First-principles data

tetragonal SnGeO₄ in I-4m2, no. 119 (-0.8% biaxial strain in the (001) plane) was studied in MACE-MPA-0+D3(BJ) (machine-learned potential), where its mean atomic volume equals 12.3 A^3/atom.

Experimentally, ZnSe (F-43m) has a volume of 22.76 Å³/atom (diffraction). Within vdW-DF3-opt2, tetragonal ZnSe in P4₂/mnm, no. 136 is found to have a mean atomic volume of 24.0 A^3/atom.

tetragonal Sc₂Ir₅InB₂ in P4/mbm, no. 127 was studied in r²SCAN, where its mean atomic volume equals 14.0 A^3/atom.

orthorhombic Rb₄AuH₃ in Fmmm, no. 69 was studied in PBEsol, where its mean atomic volume equals 29.6 A^3/atom.

Within CHGNet 0.3.0 (machine-learned potential), Hf6RuGa2 in P-62m (at 8 GPa) is found to have a mean atomic volume of 18.8 A^3/atom.

tetragonal Ga₂AlSb₃ in I-4m2, no. 119 was studied in PBEsol, where its mean atomic volume equals 28.8 A^3/atom.

Within r2SCAN+U, Na2Li2NiTeO6 in C2 is found to have a mean atomic volume of 10.4 A^3/atom.

Experimentally, SrTiO3 (Pm-3m) has a volume of 11.91 Å³/atom (diffraction). Within r²SCAN, tetragonal SrTiO₃ in I4/m, no. 87 is found to have a mean atomic volume of 14.1 A^3/atom.

GaRuNbO6 in Pnc2 was studied in r²SCAN, where its mean atomic volume equals 10.7 A^3/atom.

cubic LaY₃Co in Pm-3m, no. 221 was studied in r²SCAN, where its mean atomic volume equals 30.6 A^3/atom.

In experiments on SiS2 (I-42d), the volume is 21.34 Å³/atom (diffraction). Within PBEsol, trigonal SiS₂ in P3₂21, no. 154 is found to have a mean atomic volume of 21.0 A^3/atom.

Within PBEsol, rhombohedral Li₄NCl in R-3m, no. 166 is found to have a mean atomic volume of 12.3 A^3/atom.